DFT results

formula; space group; system; method; remark; result; experiment
LiZn2O3; C2/c; -; MACE-MPA-0 (machine-learned potential); -; lowest q = 0 optical phonon frequency ν_opt (minus sign if imaginary) 78.66 cm-1; -
TiNbC; R3m; -; GGA-PBEsol; -; "N(E) within ~0.2 eV of EF 0.732 states/eV per atom; ⟨vF⟩ 3.335 10⁵ m/s; Voigt–Reuss–Hill shear modulus 32.56 GPa; isotropic Young's modulus in the Voigt–Reuss–Hill (VRH) scheme 92.23 GPa; second-order elastic constant C11 329.9 GPa; second-order elastic constant C12 134.8 GPa"; -
CoAlO3; R32, #155; without spin polarization; r²SCAN+U; -; "G 169 GPa; elastic modulus 418 GPa"; -
K5CuAs2; P6_3/mmc, #194; -; r²SCAN+rVV10; -; net magnetic moment μ 0.00 μB/atom; -
1T-molybdenum disulphide; P-3m1, #164; -; r²SCAN+rVV10; -; volume 17.9 Å^3/atom; MoS2 (R3m): volume 17.61 Å³/atom (diffraction)
K2ZnPb; Cmcm, #63; -; r²SCAN+rVV10; -; "density ρ 4.12 g/cm^3; energy relative to competing phases 12 meV/atom; cohesion energy 1.85 eV per atom"; -
InBPSb; P3m1, #156; -; AM05; -; calculated lowest direct band-gap energy E_dir 0.507 eV; -
BPS4 (boron thiophosphate); I-4, #82; -; BLYP; -; ΔHf -0.29 eV per atom; -
Sr4Ni2Ge; P-3m1, #164; -; r²SCAN; -; "density ρ 3.76 g/cm^3; cohesion energy 3.14 eV per atom"; -
KCl (potassium chloride); -; -; PET-OMAD-S (machine-learned potential); -; "Voigt–Reuss–Hill shear modulus 9.80 GPa; isotropic Young's modulus in the Voigt–Reuss–Hill (VRH) scheme 24.87 GPa; second-order elastic constant C11 41.26 GPa; second-order elastic constant C12 6.20 GPa; second-order elastic constant C44 6.51 GPa; Poisson's ratio (Voigt–Reuss–Hill average) 0.268"; shear modulus 9.47 GPa (300 K), Young's modulus 24 GPa (single crystal, 298 K, forged), C11 39.8 GPa (rock-salt, single crystal, 293 K), C12 7.1 GPa (NaCl type, single crystal, 298 K), C44 6.33 GPa (NaCl structure, single crystal, 298 K, adiabatic, ultrasonic), Poisson's ratio 0.277 (isotropic average of measured elastic constants)
YScAl2N4; R-3m; -; GGA-PBEsol; -; θD^el 777.6 K; -
CaNiO3; P6322; -; r²SCAN; -; calculated energy band gap 1.89 eV; -
NaTh3PSe5; Pmn2_1, #31; -; r²SCAN+rVV10; -; "density ρ 7.35 g/cm^3; energy relative to competing phases 55 meV/atom; cohesion energy 5.55 eV per atom"; -
LiTl2O2F3; P-3m1, #164; -; r²SCAN; -; calculated min. direct gap 0.82 eV; -
sinoite (disilicon dinitride oxide); -; at 8 GPa; PET-OMAD-S (machine-learned potential); without LO-TO splitting; highest optical phonon frequency at Γ 1060 cm-1; -
LiHgP; R3m; neutral Hg vacancy, under +3% of biaxial strain in the (111) plane, 24-atom cell, from the pure elements; PBE+D3(BJ); doubtful; energy of formation 2.14 eV; -
V4Al; R-3m; -; r²SCAN; -; volume 14.1 Å^3/atom; -
In3AlN4; R-3m; -; rev-vdW-DF2; doubtful; directionally averaged hole effective mass (harmonic mean) 0.673 mₑ; -
InAlN2; P3m1, #156; neutral missing N atom (v(N)) (next to 1 Al and 3 In), 36-atom supercell; r²SCAN; doubtful; "total spin magnetic moment of the cell 0.479 Bohr magnetons; maximum local spin moment 0.024 Bohr magnetons"; -
Ta2ZnC; P6_3/mmc, #194; -; GGA-PBEsol; -; "density ρ 13.00 g/cm^3; DOS at EF 0.27 per eV per atom"; -
Cs2MgGeS4; C2; -; GGA-PBE; -; "density ρ 3.00 g/cm^3; energy relative to competing phases 2 meV/atom; cohesion energy 3.46 eV per atom"; -
LaCoNi4H6; P3m1, #156; -; r²SCAN; -; "density ρ 6.94 g/cm^3; energy relative to competing phases 125 meV/atom; cohesion energy 3.67 eV per atom; DOS at EF 0.03 per eV per atom"; -
Mo2S3 (dimolybdenum trisulfide); P2_1/m, #11; -; r²SCAN+rVV10; -; volume 16.5 Å^3/atom; volume 16.48 Å³/atom (diffraction)
LiInH4; I4_1/a, #88; -; r²SCAN; -; ΔHf 0.00 eV per atom; -